Calculated properties

With r2SCAN, we obtain for Na2LaSbS4 (Imma) an absolute value of eQV_zz/h at the antimony nucleus of 17.5 MHz and a highest nuclear quadrupole resonance frequency of antimony of 5.26 MHz. Calculations on PdCu3Ga3 (P6_3/m, hexagonal) with r2SCAN yield an absolute value of eQV_zz/h at the copper nucleus of 5.84 MHz, a highest nuclear quadrupole resonance frequency of copper of 2.94 MHz, a gallium electric field gradient (V_zz) of 2.79 ×10²¹ V/m², an EFG asymmetry parameter η at the Ga site of 0.49, an absolute value of eQV_zz/h at the gallium nucleus of 11.5 MHz and a highest nuclear quadrupole resonance frequency of gallium of 5.99 MHz. With r2SCAN+rVV10, we obtain for Ba3NbP3O (Pnma, orthorhombic) a F_vib including zero-point energy at 50 K of 35 meV per atom, a F_vib including zero-point energy at 100 K of 31 meV per atom, a F_vib including zero-point energy at 200 K of 10 meV per atom, a F_vib including zero-point energy at 298 K of -20 meV per atom, a F_vib including zero-point energy at 600 K of -156 meV per atom and a F_vib including zero-point energy at 1000 K of -394 meV per atom. With r2SCAN, we obtain for Al4CO4 (aluminum tetraoxycarbide) (Cmc2_1, orthorhombic) a r2SCAN band gap at 300 K of 3.52 eV. With r2SCAN+rVV10, we obtain for C12H12Br4O2 (C2/c, monoclinic) an elastic constant C46 of -1.1 GPa. Calculations on C2H14F2Fe2N2O10S2 (P-1) with r2SCAN+U+rVV10 shifted to the HSE06 gap yield a refractive index n (λ → ∞) of 1.59, a high-frequency relative permittivity of 2.54, a refractive index at a wavelength of 589 nm of 1.61, a long-wavelength birefringence of 0.020, a birefringence at a wavelength of 589 nm of 0.021 and a V-number of 70. With PBEsol, we obtain for CuSnSb2 (I-42d, tetragonal) ((001)-plane biaxial strain: -0.75%) a volume of 28.9 Å³/atom. Calculations on ZrFeNiAl (F-43m, cubic) with r2SCAN yield a reflectance at 450 nm of 44 %, a reflectance at 550 nm of 47 %, a reflectance at 633 nm of 49 % and a reflectance at 650 nm of 50 %. Measurements on TiIr3 (Pm-3m) find a volume of 14.36 Å³/atom (diffraction). With r2SCAN, we obtain for L12 TiIr3 a volume of 14.3 Å³/atom. With r2SCAN+U, we obtain for SrLaCuSbO6 (Pc, monoclinic) a T_N of 13 K, a magnetic ordering temperature in the mean-field approximation of 31 K, a paramagnetic Curie–Weiss temperature of -27 K, a spin-wave bandwidth of 18 meV and a fastest spin-wave speed of 11 km/s. Calculations on n-type conduction in B-type yttrium oxide with HSE06 + spin-orbit coupling yield a (S²σ/τ)_max at T = 300 K of 4.1 ×10¹⁰ W/(m K² s), a (S²σ/τ)_max at T = 600 K of 11 ×10¹⁰ W/(m K² s) and a (S²σ/τ)_max at T = 900 K of 18 ×10¹⁰ W/(m K² s). Calculations on SrCaMgAs2 (Cmc21) with r2SCAN+rVV10 yield a spontaneous electric polarisation (P_s) of 17.9 μC/cm2, an upper bound on the polarization switching barrier of 55.7 meV per atom, a polar well depth ΔE per atom (upper bound) of 55.7 meV per atom, an intrinsic coercive field E_c (upper bound) of 31.6 MV/cm and a total-energy difference E(nonpolar reference) − E(polar) of 55.7 meV per atom. With r2SCAN+rVV10, we obtain for RhPS (P2_13, cubic) a net spin moment of 0.00 Bohr magnetons per atom. With r2SCAN, we obtain for ordered Mg0.25Cd0.75O (P-43m, cubic) an rms atomic displacement of magnesium per Cartesian direction at 0 K of 0.052 Å, an rms atomic displacement of cadmium per Cartesian direction at 0 K of 0.042 Å and an rms atomic displacement of oxygen per Cartesian direction at 0 K of 0.058 Å. With HSE06, we obtain for RbNaNbCl6 (P-31c, trigonal) a largest magnitude of the magnetisation integrated over one Nb-centred atomic sphere of 0.64 Bohr magnetons. With r2SCAN, we obtain for the (0 0 1) face of Cs2Li2GeO4 (P-1, triclinic) (outermost layer Cs, subsurface O, from the bulk band edges) a surface electron affinity χ of -1.23 eV. With r2SCAN+DMFT at 600 K with a fixed double counting, we obtain for Ca2HfCrC2N2 (P63/mmc) (double counting: fixed, bands: r2scan, kelvin: 600) a magnetic-ion contribution to the states at the poorer edge of the DMFT gap (0 if there is no gap or a wide band sets it) of 0.00 %. With r2SCAN, we obtain for KLi2F3 (Immm, orthorhombic) (under biaxial strain of +1.6% in the (010) plane, other dimensions fixed) a lowest Γ-point phonon frequency excluding acoustic modes (imaginary reported as negative) of 125.2 cm-1. With r2SCAN+rVV10, we obtain for C14H14Cl2N2O4Zn (C2/c) an E(VB) − E(VB−1) of 0.00 eV. With r2SCAN+rVV10, we obtain for Ta2CSeS (P3m1, trigonal) (remark: metallic, and in good metals electrons carry most of the heat) a Pugh ratio (K/G) of 1.52, a longitudinal speed of sound of 3.83 km/s, a transverse elastic wave velocity v_t of 2.27 km/s, a mean sound velocity v_m of 2.51 km/s, a Debye temperature of 293 K and a lower limit of lattice thermal conductivity of 0.72 W/(m·K). Calculations on Nb4O5 (100) [P4_2/nmc]/CaS (100) [Fm-3m] with r2SCAN+rVV10 (remark: this method failed a lab check: work of separation) yield a work of separation per unit area of 1.13 J m-2. Calculations on Be4SiC3N8 (C2) with r2SCAN yield a ΔH_f of -0.54 eV per atom. Calculations on Sc2Rh12Si7 (P-3, trigonal) with r2SCAN yield a 3d-projected local density of states at the Fermi level per eV per scandium atom of 0.34, a 4d-projected local density of states at the Fermi level per eV per rhodium atom of 0.29 and a 3p-projected local density of states at the Fermi level per eV per silicon atom of 0.18. Calculations on the (0 1 0) face of HfCu (Cmcm, orthorhombic) with r2SCAN+rVV10 yield a surface energy per unit area of 2.06 J m-2.